Simulation summary

Ag6HfY (space group Pmm2, No. 25)
functional: r²SCAN
calculated band gap with SOC: 0.00 eV

auricupride (AuCu3)
functional: vdW-DF3-opt2
formation enthalpy: -0.04 eV per atom
measured: formation enthalpy -29 kJ/mol (320 K)

NpAcPO2 (space group Cmcm, No. 63)
functional: r²SCAN
calculated band gap E_g: 0.00 eV

Zn3AuLa3 (space group Imm2, No. 44)
functional: r²SCAN
ρλ product along the least favorable axis: 28.6 ×10⁻¹⁶ Ω m²

PbTe (lead(II) telluride) (space group P63/mmc, No. 194)
functional: r2SCAN + SOC
SOC-corrected r2SCAN band gap: 0.34 eV
measured: PbTe (Fm-3m): band gap 0.32 eV (298 K)

Cu7LaO12 (100) surface (space group Im-3, No. 204), outermost layer 2 O, subsurface 2 O and 4 Cu, from the bulk band edges
functional: HSE06
surface ionization potential: 7.31 eV

Ga4AlP2BiSb2 (space group Cm, No. 8)
functional: PBEsol
atomic volume: 25.4 Å^3/atom

Co2Mo (space group Cmcm, No. 63)
functional: r²SCAN
ρλ product along the least favorable axis: 30.7 ×10⁻¹⁶ Ω m²

Tl3TeBr (space group C2/m, No. 12), on the lattice of Tl3TeCl
functional: PBEsol0
calculated minimum vertical band gap: 1.591 eV

InTiHf2C (space group P4/mmm, No. 123)
functional: r²SCAN
average Bader charge of Hf: 1.35 e
average Bader charge of Ti: 1.21 e
average Bader charge of In: -1.49 e
average Bader charge of C: -2.42 e

AgP15 (space group P-1, No. 2)
functional: HSE06
calculated band gap E_g: 1.64 eV

GaLa3O6 (space group Cmc21, No. 36), CB electrons
functional: HSE06 + SOC
maximum PF/τ at 300 K: 2.9 ×10¹⁰ W/(m K² s)
maximum PF/τ at 600 K: 7.1 ×10¹⁰ W/(m K² s)
maximum PF/τ at 900 K: 11 ×10¹⁰ W/(m K² s)

ScI3 (space group R-3)
functional: r2SCAN+rVV10
m_e*: 2.90 m_0

Ga12PoS11 (space group P1, No. 1)
functional: HSE06+D3
net spin moment: 0.00 μ_B/atom

HfTeSe (space group C2/m), at 300 K
functional: r2SCAN+rVV10
cubic anharmonic force as a percentage of the harmonic force at classical thermal displacements: 17
percentage contribution of four-phonon processes to the scattering of heat-carrying phonons: 5
percentage contribution of tunneling to thermal conductivity: 1

Sr3CaCu2O6 (space group Cm)
functional: r2SCAN+U
Cu 3d PDOS per atom integrated over occupied states: 9.3
occupied Cu 3d band center relative to the valence band maximum: -4.01 eV
O 2p PDOS per atom integrated over occupied states: 5.3
occupied O 2p band center relative to the valence band maximum: -2.19 eV

Cu2EuBaSe2F2 (space group P4mm, No. 99)
functional: MS-PBEl
largest on-site spin moment: 6.641 Bohr magnetons
50th-percentile optical transition energy: 4.320 eV

Pd4NiSr2Sb3 (space group P-4m2, No. 115)
functional: r²SCAN
formation enthalpy: -0.69 eV per atom

Mg2B2O5 (space group P-1), (10-1) surface, ending in O over Mg
functional: r²SCAN
energy of occupied surface states above the valence band maximum: 0.51 eV
E_CBM − E_SS (lowest unoccupied surface state): 0.74 eV
scalar surface stress ½ Tr f (positive if tensile): 0.8 N/m

V2GaO4 (space group I-4m2, No. 119)
functional: HSE06
atomic volume: 10.4 Å^3/atom

Ni2YGe2 (101) surface (space group I4/mmm, No. 139), outermost layer half a plane of Y, subsurface Ni
functional: r²SCAN
WF: 3.51 eV

CoB4O7 (space group Cmcm), (001) surface, ending in half a plane of O over half a plane of B, half a plane of O and CoB2O3, from the bulk band edges
functional: r2SCAN+U
surface ionization potential: 6.92 eV

Ta3C2 (space group R-3m)
functional: r²SCAN
remark: metallic, and in good metals electrons carry most of the heat
electronic heat conductivity λ_e at 300 K by the Wiedemann–Franz–Lorenz law: 52 W/m-K
bulk-to-shear modulus ratio: 1.64
compressional wave velocity: 5.98 km/s
transverse acoustic velocity: 3.47 km/s
Debye velocity: 3.85 km/s
Debye characteristic temperature: 491 K
κ_L,min: 1.3 W/m-K

InPt5As (space group P4/mmm, No. 123)
functional: HSE06 + SOC
S (undoped, τ ∝ 1/DOS, 300 K): 14 μV/K
S (undoped, τ ∝ 1/DOS, 600 K): 19 μV/K
S (undoped, τ ∝ 1/DOS, 900 K): 18 μV/K

Cu4PbSrO4 (space group P21/c, No. 14)
functional: r2SCANh
formation enthalpy: -1.15 eV per atom

Ba2AcSbO6 (space group R-3)
functional: r²SCAN
m_n* parallel to the (001) plane: 0.42 m_0
electron effective mass along the c axis: 0.44 m_0

Ga2ZnTe2S2 (space group P1, No. 1), hole-type charge carriers
functional: HSE06 + SOC
900 K Seebeck coefficient when doped to 1e+18 carriers per cubic centimeter: 683 μV/K
900 K Seebeck coefficient when doped to 1e+19 carriers per cubic centimeter: 485 μV/K
900 K Seebeck coefficient when doped to 1e+20 carriers per cubic centimeter: 292 μV/K
900 K Seebeck coefficient when doped to 1e+21 carriers per cubic centimeter: 128 μV/K

Ga13Mg3 (space group Amm2, No. 38)
functional: r²SCAN
reflectance at a wavelength of 450 nm: 90 %
reflectance at a wavelength of 550 nm: 90 %
reflectance at a wavelength of 633 nm: 90 %
reflectance at a wavelength of 650 nm: 90 %

Hf2MnSr3O9 (space group P-3m1, No. 164)
functional: r2SCAN + SOC
MAE/V: 0.0078 MJ/m³
magnetocrystalline energy: 0.0094 meV per magnetic atom

wurtz-stannite CdLi2SiS4, at 300 K
functional: r²SCAN
cubic anharmonic force as a percentage of the harmonic force at classical thermal displacements: 20
percentage contribution of four-phonon processes to the scattering of heat-carrying phonons: 10
percentage contribution of tunneling to thermal conductivity: 2

BaZn3(CO3)4 (space group R32)
functional: r²SCAN
energy above the convex hull: 55 meV atom⁻¹
atomization energy per atom: 5.29 eV per atom
ρ_calc: 4.34 g/cm³

Rh3Pt (space group Cmmm, No. 65)
functional: HSE06
remark: doubtful: it includes the strain energy of another functional's geometry
formation enthalpy: 0.00 eV per atom